Computed values

[WC] W2MnRu3 (space group P4/mmm) (remark: not the ground state; doubtful): largest spin moment on one atom = 0.640 μB
[DFT-HSE06] ZrNiGe half-Heusler, P substitutional on Ge (P_Ge), 1 of 8 replaced (remark: doubtful: it includes the strain energy of another functional's geometry): substitution energy = -0.25 eV
[MACE-MPA-0 (machine-learned potential)] PbCd2Te3 (space group Imm2): lowest optical phonon at the zone centre (negative if imaginary) = 23.41 cm⁻¹
[r²SCAN+U] A-site-ordered perovskite DyCu₃Mn₄O₁₂: permittivity at 633 nm (ε1) = 6.5, permittivity at 633 nm (ε2) = 4.1
[HSE12] Ba2Se3 (space group Cmc21), neutral Ba vacancy, 30-atom cell: calculated widest gap near the Fermi level = 2.263 eV, calculated gap between filled and empty levels = 2.263 eV
[DFT-r2SCAN] strontiofluorite (SrF₂): volume = 16.2 Å³ per atom [measured: volume 16.26 Å³/atom (diffraction)]
[DFT-PBEsol] Pd5AuSb3 (space group P63/mcm), at 2.5 GPa: calculated band gap = 0.00 eV
[DFT-r2SCAN] NiCu3O6 (space group Cmmm): formation energy = -0.64 eV per atom
[DFT-r2SCAN] MoIr2Pt (space group Ama2): plasma frequency = 3.74 eV, rms Fermi velocity = 3.39 ×10⁵ m/s, resistivity times mean free path = 13.0 ×10⁻¹⁶ Ω m², lowest plasma frequency = 2.96 eV, highest plasma frequency = 4.18 eV, resistivity times mean free path along best axis = 10.9 ×10⁻¹⁶ Ω m²
[DFT-r2SCAN] ZrMoP (space group Pnma): electrons per atom (filled shells, Zr 4d) = 3.2, band centre from the Fermi level (filled shells, Zr 4d) = -2.90 eV, electrons per atom (filled shells, Mo 4d) = 5.4, band centre from the Fermi level (filled shells, Mo 4d) = -2.99 eV, electrons per atom (filled shells, P 3p) = 3.6, band centre from the Fermi level (filled shells, P 3p) = -5.07 eV
[HLE16] monoclinic Si (space group P2₁/m): calculated band gap = 0.98 eV [measured: Si (α): band gap 1.1 eV]
[DFT-r2SCAN] K3Na2TiF9 (space group P-3m1): mean Bader charge (K) = 0.90 e, mean Bader charge (Na) = 0.90 e, mean Bader charge (Ti) = 2.54 e, mean Bader charge (F) = -0.78 e